Task: estimate the GGA-PBEsol result for antifluorite disodium telluride (uniaxial strain ε = -2% along [001]).
Answer: shear modulus (Hill average) 11.39 GPa, Young's modulus (Hill average) 28.92 GPa, energy relative to the unstrained cell 1.068 meV/atom, uniaxial stress, positive in tension -0.534 GPa and Poisson's ratio (Hill average) 0.269

Q: What does r²SCAN give for B2LuO6Sc (P21/c, no. 14)?
A: The density is 5.27 g/cm³, the energy above competing phases is 12 meV/atom and the cohesive energy is 7.07 eV/atom.

Task: estimate the r²SCAN+U result for α-iron trifluoride.
Answer: swelling on filling with Li 3.5 %, mean voltage on filling with Li 3.30 V, mean binding energy of Li in the voids 3.30 eV per atom, Li atoms taken up per formula unit 0.5 and energy above rivals once filled with Li 26 meV per atom

Task: estimate the GGA-PBEsol result for B2InO6Sc (R32, no. 155) ((2,2) superlattice).
Answer: volume 10 Å³/atom

Task: estimate the GFN1-xTB (tight binding) result for ordered In0.5Al0.5P0.5As0.5 (P3m1, no. 156) (ε_biax = -1.2% in the (0001) plane).
Answer: volume 23 Å³/atom

Task: estimate the r²SCAN result for an O3-sodium cobalt oxide(11-20) slab (R-3m, no. 166) (7.2 Å thick film).
Answer: surface electron affinity 3.1 eV

Task: estimate the PBE0 result for rubidium hexafluorozirconate (I4/m, no. 87).
Answer: calculated band gap 9.5 eV

Q: What does r²SCAN give for HNa3Te (P63/mmc, no. 194)?
A: The calculated band gap is 3.2 eV.

Q: What does r²SCAN+U give for Fe4Na3O8 (R-3m, no. 166) (remark: the magnetic order is undecided)?
A: The largest atomic moment is 4.01 μB, the magnetisation is 0.76 T, the size of the spin polarisation at Fermi level is 100 % and the lead of parallel spins over the best other order is -17 meV per magnetic atom.

Q: What does r²SCAN give for CaMgO6Ti2 (R3, no. 146)?
A: The volume is 11 Å³/atom.

Measurements on KZnF3 (Pm-3m) find a volume of 13.29 Å³/atom (diffraction).
Task: estimate the r²SCAN result for perovskite potassium trifluorozincate.
Answer: volume 13 Å³/atom

Task: estimate the r²SCAN+rVV10 result for O22S7Sr (P1, no. 1) (remark: without LO-TO splitting).
Answer: top optical phonon 1502 cm-1

Q: What does r²SCAN give for LaCo2Ge2 (I4/mmm)?
A: The largest atomic moment is 1.15 μB, the magnetisation is 0.00 T, the size of the spin polarisation at Fermi level is 0.0 % and the lead of parallel spins over the best other order is -25 meV per magnetic atom.

Q: What does GGA-PBEsol give for ordered In0.25Ga0.75As0.5P0.5 (Pm, no. 6) ((4,4) superlattice)?
A: The mean distance from As to its 4 nearest neighbours is 2.483 Å and the mean distance from P to its 4 nearest neighbours is 2.419 Å.

Task: estimate the vdW-DF-cx result for Mg4Sb2SnZn (R3m, no. 160).
Answer: density 4.33 g/cm³, energy above competing phases 73 meV/atom and states at Fermi level 0.14 per eV per atom

Q: What does linear response in PBEsol give for Al3Li (P63/mmc, no. 194)?
A: The electron-phonon coupling λ is 0.47.

Q: What does SevenNet-l3i5 (machine-learned potential) give for CNbZr (R3m, no. 160)?
A: The shear modulus (Hill average) is 52.15 GPa, the Young's modulus (Hill average) is 140.2 GPa, the elastic constant C11 is 267.4 GPa, the elastic constant C12 is 114.8 GPa, the elastic constant C13 is 94.27 GPa and the elastic constant C33 is 218.8 GPa.

Q: What does r²SCAN give for Au2BiCs2 (C2/c, no. 15)?
A: The density is 7.10 g/cm³, the energy above competing phases is 33 meV/atom and the cohesive energy is 2.53 eV/atom.

Q: What does at 0 K, r²SCAN+rVV10 give for As4Na7Ta (P-43m, no. 215)?
A: The largest clamped Pockels coefficient r is 0.87 pm/V, the clamped n³r in the best direction is 11.8 pm/V and the largest clamped n³r over the permittivity along the field is 0.71 pm/V.

Q: What does LDA give for Cs4I3Cl (Im-3m)?
A: The mean electron mass is 0.47 m_e.

Q: What does r²SCAN+rVV10 give for AgCl3Cs (I4/mmm, no. 139)?
A: The density is 4.29 g/cm³, the energy above competing phases is -40 meV/atom, the cohesive energy is 2.99 eV/atom and the states at Fermi level is 0.18 per eV per atom.

Task: estimate the r²SCAN result for MgSi2Y2 (P4/mbm, no. 127).
Answer: net moment 0.0 μB/atom

Q: What does rVV10 give for Ti4PdPt3Sn3Si (R3m)?
A: The hole mass (harmonic mean over directions) is 0.785 m_e.

Task: estimate the GGA-PBEsol result for Co6Ir (C2/m, no. 12).
Answer: calculated band gap 0.0 eV